Calculated properties

CaBeO2 [P3121] was studied in HSE06, where its calculated E_g (direct) equals 7.07 eV and its calculated electronic band gap E_g with SOC included equals 6.88 eV.
MnGa3(NO2)4(NO3)16 [P1] was studied in HSE06, where its calculated E_g (direct) equals 3.19 eV.
Nb3Sb3O13 [Cm] was studied in HSE06, where its calculated E_g (direct) equals 3.97 eV, its calculated electronic band gap E_g with SOC included equals 3.90 eV and its calculated minimum direct band gap with spin-orbit coupling equals 3.96 eV.
Within r2SCAN+U, PbGa2UBr8 [P2/m] is found to have a calculated E_g (direct) of 1.21 eV and a calculated electronic band gap E_g with SOC included of 1.23 eV.
Measurements on CuSbS2 (Pnma) find a smallest direct gap of 1.41 eV (orthorhombic chalcostibite, powder, UV-VIS-NIR diffuse reflectance) and a band gap of 1.5 eV (approximate). Within HSE06, chalcostibite CuSbS2 is found to have a calculated E_g (direct) of 1.66 eV and a calculated electronic band gap E_g with SOC included of 1.60 eV.
Within HSE06, C12H10FN3O [P21] is found to have a calculated E_g (direct) of 3.03 eV and a calculated electronic band gap E_g with SOC included of 2.92 eV.
AgPtGaO4 [Imma] was studied in HSE06, where its calculated E_g (direct) equals 2.54 eV, its calculated electronic band gap E_g with SOC included equals 2.23 eV and its calculated minimum direct band gap with spin-orbit coupling equals 2.60 eV.
Within r2SCAN+D4, FeSO4 [Pnma] is found to have a calculated E_g (direct) of 1.10 eV.